formula  symmetry  case  method  result  measured
Rb4Ge3B6O17  Cc  -  r²SCAN  bulk modulus divided by modulus of rigidity 1.48; longitudinal sound velocity 4.72 km s⁻¹; transverse wave speed c$_T$ 2.82 km s⁻¹; Debye-averaged speed of sound 3.12 km s⁻¹; Debye temperature 390 K; lower limit of lattice thermal conductivity 1.0 W/(m·K)  -
Sr$_2$NiRh$_3$Ga$_4$  P$\bar{4}$m2, tetragonal  -  r²SCAN  CIELAB lightness L* 81; CIE a* 3; colour coordinate b* 2; colour coordinate C* (CIELAB) 3  -
LiAu$_2$F$_8$  C2/m, monoclinic  -  r2SCAN+rVV10  E$_f$ -1.50 eV atom⁻¹  -
BaCu$_2$SiTe$_4$  I222, orthorhombic  electrons  HSE06 + spin-orbit coupling  thermopower S with 1e+18 carriers/cm³ at room temperature -349 μV K⁻¹; thermopower S with 1e+19 carriers/cm³ at room temperature -162 μV K⁻¹; thermopower S with 1e+20 carriers/cm³ at room temperature -44 μV K⁻¹  -
Hf$_6$V$_2$Ge  I4/mcm, tetragonal  -  r²SCAN  largest atomic magnetic moment 1.88 Bohr magnetons; saturation magnetization 0.00 T; absolute spin polarisation at the Fermi level 0.00 %; ferromagnetic stabilization energy relative to the lowest competing magnetic order -55 meV per magnetic atom  -
Ce$_5$Ir$_4$  Pnma, orthorhombic  -  r²SCAN  plasma frequency 1.24 eV; root-mean-square Fermi velocity 0.94 ×10⁵ m/s; ρλ 36.1 ×10⁻¹⁶ Ω m²; smallest intraband plasma frequency 1.19 eV; largest principal plasma frequency 1.30 eV; best-axis ρλ 34.0 ×10⁻¹⁶ Ω m²  -
NiIrSb$_6$  C2/m, monoclinic  -  r2SCAN+rVV10  electric field gradient (EFG) V$_{zz}$ at nickel nuclei -1.87 ×10²¹ V/m²; asymmetry parameter of the electric field gradient at Ni 0.63; magnitude of C$_Q$(Ni) 7.32 MHz; highest Ni NQR frequency 3.90 MHz  -
Ca$_2$Au$_2$Ga  Immm, orthorhombic  -  r²SCAN  imaginary part of the interband dielectric function at 3 eV 3.3; imaginary part of the interband dielectric function at 5 eV 5.4  -
GeV$_3$O$_9$  Cc, monoclinic  -  r2SCAN+U  E$_{hull}$ 56 meV per atom; theoretical density 3.24 g/cc  -
orthorhombic In$_2$W$_3$O$_{12}$  -  -  PET-MAD-S 1.6 (machine-learned potential)  volume 18.7 Å³/atom  volume = 18.38 Å³/atom (diffraction)
Rb$_2$PdPt$_2$S$_4$  Fmmm, orthorhombic  -  HSE06  theoretical smallest direct band-gap energy E$_g$,dir 1.82 eV; theoretical fundamental gap including spin–orbit effects 1.77 eV; theoretical min. direct gap (incl. SOC) 1.77 eV  -
Rh$_7$Ir$_5$  Cmmm, orthorhombic  -  r²SCAN  DOS(E$_F$) 1.10 per eV per atom  -